* Nb₃Mo₂Fe intermetallic in Cmmm: DFT (r2SCAN) avg. spin mag. moment per Fe (own + induced) 1.36 Bohr magnetons
* FH₂K₃ in I4/mmm: hybrid DFT (HSE06) calculated minimum direct energy gap 5.149 eV, hole effective mass (harmonic mean over directions) 1.467 m0, Hill-averaged shear modulus GH 13.05 GPa, isotropic Young's modulus in the Voigt–Reuss–Hill (VRH) scheme 31.72 GPa, C11 35.53 GPa, C12 11.77 GPa
* Sc₅ZrAu₄ intermetallic in P4/mmm: DFT (r2SCAN) (remark: metallic, and in good metals electrons carry most of the heat) B/G 2.42, longitudinal sound velocity vL 4.14 km s⁻¹, shear wave velocity 2.13 km s⁻¹, mean sound velocity vm 2.39 km s⁻¹, characteristic Debye temperature Θ 261 K, minimum lattice thermal conductivity 0.63 W/m·K
* Ia-3 Gd2O3(110) on P-43m Cu3TaTe4(110): r²SCAN+rVV10 W_sep 0.844 J/m2, minimum distance across the interface d_min 1.91 Å, dipole potential step across the interface -1.17 eV
* MoPt₆Ag intermetallic in P4/mmm: DFT (r2SCAN) plasma frequency 3.60 eV, rms electron group velocity at EF 3.15 ×10⁵ m/s, bulk resistivity × electron mean free path 13.5 ×10⁻¹⁶ Ω m², ħω_p,min 2.66 eV, highest plasma frequency ωp in any direction 3.98 eV, ρλ along the most favorable axis 11.0 ×10⁻¹⁶ Ω m²
* ScHfFeIr intermetallic in F4̄3m: DFT (r2SCAN) ε2^inter(3 eV) 17, ε2^inter(5 eV) 11
* strontium cobalt nitride (Sr₁₀Co₄N₉) in P4/n: DFT (r2SCAN) bulk elastic modulus 55 GPa
* Al4(P2S6)3 in C2, electrons: r²SCAN with spin–orbit coupling maximum PF/τ at room temperature 12 ×10¹⁰ W/(m K² s), maximum PF/τ at 600 K 29 ×10¹⁰ W/(m K² s), maximum PF/τ at 900 K 42 ×10¹⁰ W/(m K² s)
* BaTiN2 in P4/nmm: hybrid DFT (HSE06) calculated minimum vertical gap between the valence and conduction bands 1.99 eV, calculated fundamental gap including spin–orbit effects 1.73 eV
* yttrium scandium sulfide (YSc₄S₄) in C2/m: DFT (r2SCAN) elastic stiffness C11 130 GPa, elastic stiffness C12 66.0 GPa, elastic stiffness C13 60.7 GPa, elastic stiffness C22 147 GPa, elastic stiffness C23 45.4 GPa, elastic stiffness C33 177 GPa
* TaCo₂Al intermetallic in Fm3̄m, ε_[110] = -2.25%, uniaxial: SevenNet-0 (machine-learned potential) softest optical mode frequency at q = 0 (negative if unstable) 63.70 cm-1
* a-Ti₀.₆Zr₀.₄O₂: r²SCAN+rVV10 (remark: a learned potential made the glass; this method failed its lab check; its conductivities tend to be low) 100 K thermal conductivity by the Allen-Feldman (AF) method 0.496 W/m·K, 150 K thermal conductivity by the Allen-Feldman (AF) method 0.734 W/m·K, 200 K thermal conductivity by the Allen-Feldman (AF) method 0.908 W/m·K, 250 K thermal conductivity by the Allen-Feldman (AF) method 1.03 W/m·K, 400 K thermal conductivity by the Allen-Feldman (AF) method 1.23 W/m·K, 500 K thermal conductivity by the Allen-Feldman (AF) method 1.29 W/m·K
* TbPuPBr2 in P3m1: hybrid DFT (HSE06) (remark: 4f levels left out) calculated energy gap 0.00 eV
* As₆H₄Mg₇O₂₄ in P1̄: DFT (r2SCAN) shortest H–O distance 1.01 Å, shortest As–O distance 1.66 Å, shortest Mg–O distance 2.00 Å
* CaAlTiN3 in Cc, (010) surface: DFT (r2SCAN) surface energy σ 1.66 J/m2
* C₂₀H₁₈N₄O₁₅P₂V₄ in P1̄: hybrid DFT (HSE06) largest sphere-integrated V moment magnitude 0.69 Bohr magnetons, largest sphere-integrated O moment magnitude 0.11 Bohr magnetons
* rhodium zinc boride (Rh₁₈Zn₁₁B₈) in P4/mbm: DFT (r2SCAN) ε2^inter(3 eV) 11, ε2^inter(5 eV) 8.0
* Cu₂Al intermetallic in P3̄m1: DFT (r2SCAN) volume-normalized absorption cross section of a small nanosphere in water (400–700 nm) 17 μm²/μm³, volume-normalized absorption cross section of a small nanosphere in water (700–1350 nm) 4.4 μm²/μm³
* γ-gallium selenide: r²SCAN+rVV10 calculated aV (lowest direct gap) 1.63 eV, K 26.1 GPa [lab value: GaSe (P-6m2): bulk modulus = 34 GPa (give or take 2, by compression)]
* iron tantalum niobium selenide (FeTaNb₂Se₁₀) in Pm: r²SCAN+rVV10 V/N 22.1 Å3/atom
* F₃Mn₂O in Cmcm: r²SCAN+U ΔE_hull 33 meV/atom, calculated density 4.24 g cm⁻³
* Ca2La2CuTi3O12 in P4/mmm: r²SCAN+U formation enthalpy -3.23 eV per atom
* zinc germanate in I4̄2m, at the lattice parameters of Zn₂SiO₄: rigid-ion Morse (force field) softest optical mode frequency at q = 0 (negative if unstable) 191.4 cm-1
* CaMg2MnSe4 in I4/mmm, at 300 K: DFT (r2SCAN) 50% quantile of the κL-weighted phonon frequency distribution for a 100 nm grain size 73 cm-1, 90% quantile of the κL-weighted phonon frequency distribution for a 100 nm grain size 174 cm-1